Computed values

| compound | space group | case | functional | result | measured |
|---|---|---|---|---|---|
| antiperovskite Sr3SbN | Pm-3m | - | HSE06 | theoretical least direct gap 0.96 eV; density 4.77 g/cm³; energy above competing phases -117 meV/atom | optical gap = 1.15 eV (at an unstated temperature, by diffuse reflectance, on a powder) |
| TlHg3SbTe5 | #166 | - | r²SCAN+rVV10 | theoretical band gap 0.35 eV | - |
| U2Co5B4 | #69 | - | r2SCAN | density 11.16 g/cm³; energy above competing phases 39 meV/atom; cohesive energy 5.73 eV/atom; states at Fermi level 0.61 per eV per atom | - |
| NbMoBe4 | #216 | - | r2SCAN | energy of formation -0.28 eV per atom | - |
| wurtzite silicon carbide | - | ε_biax = -1% in the (10-10) plane | PBEsol | shear modulus (Hill average) 187.6 GPa; Young's modulus (Hill average) 445.1 GPa; energy relative to the unstrained cell 3.749 meV/atom; mean in-plane stress, positive in tension -5.713 GPa; Poisson's ratio (Hill average) 0.186 | unstrained SiC (4H, P63mc): Poisson's ratio = 0.14 (single crystal, 298 K); unstrained SiC (hexagonal (α)): shear modulus = 192 GPa (ceramic, 293 K, high purity, hot-pressed powder); unstrained SiC (α, P63mc): Young's modulus = 410 GPa (ceramic of density 3.10 g/cm3) |
| Tl4SiS4 | #9 | - | r²SCAN+rVV10 | density 6.67 g/cm³; energy above competing phases -26 meV/atom; cohesive energy 3.57 eV/atom | Tl4SiS4 (monoclinic): density = 6.59 g/cm³ (calculated from lattice parameters, X-ray) |
| SnGeS2Se2 | #10 | two-dimensional (2D) nanosheet, layer count 3 | PBE+D3(BJ) | cleavage energy 0.38 J/m² | - |
| TaTc3C | #221 | - | linear response in PBEsol | electron-phonon coupling λ 0.55 | - |
| Ti3O4 | #227 | double counting: fixed, kelvin: 600 | PBEsol+DMFT at 600 K with a fixed double counting | magnetic ions' share of the states at the poorer edge of the gap by DMFT, taken as 0 if there is no gap or a wide band sets it 0.0 % | - |
| SrCaZr2O6 | Pmn21 | - | r2SCAN | theoretical least direct gap 4.53 eV | - |
| K2LiTlCl6 | #225 | - | r2SCAN | net moment 0.00 μB per atom | - |
| Ti2NbCN2 | #139 | - | PET-OMat-S (machine-learned potential) | energy of formation -1.30 eV per atom | - |
| MnP2O6 | I4122 | - | PBE | largest atomic moment 4.00 μB; magnetisation 0.00 T; lead of parallel spins over the best other order -3 meV per magnetic atom | - |
| wurtzite ZnS | P63mc | -3% biaxial strain in the (11-20) plane, other dimensions held | PBEsol | mean distance to the nearest neighbour 2.269 Å; shortest distance from Zn to its first shell of neighbours 2.269 Å; longest distance from Zn to its first shell of neighbours 2.274 Å | - |
| α-beryllium sulfate | - | - | r2SCAN | electronic permittivity by r2SCAN 2.34 | - |
| NaCo2VO6 | #8 | - | r²SCAN+U | density 4.09 g/cm³; energy above competing phases 129 meV/atom | - |
| InAl2PAs2 | #119 | ε_biax = +1.5% in the (001) plane | r2SCAN | theoretical band gap 1.69 eV | - |
| tin monoxide | #31 | two-dimensional (2D) nanosheet, layer number N = 1 | rev-vdW-DF2 | cleavage energy 0.30 J/m² | - |
| Ca2PdH5 | #71 | - | r²SCAN+rVV10 | energy of formation -0.62 eV per atom | - |
| RaTeI | #14 | - | HSE06 | theoretical band gap 1.45 eV | - |
| RbAcTi2O6 | #20 | - | r2SCAN | density 6.28 g/cm³; energy above competing phases 121 meV/atom; cohesive energy 6.27 eV/atom | - |
| Nb2BC | #164 | - | r2SCAN | energy of formation -0.63 eV per atom | - |
| Tl2ReO2F4 | #12 | - | r²SCAN+rVV10 | largest atomic moment 0.43 μB; magnetisation 0.00 T; lead of parallel spins over the best other order -1 meV per magnetic atom | - |
| CsPaTe3 | #221 | - | r²SCAN+rVV10 | density 6.00 g/cm³; energy above competing phases 8 meV/atom; cohesive energy 4.17 eV/atom | - |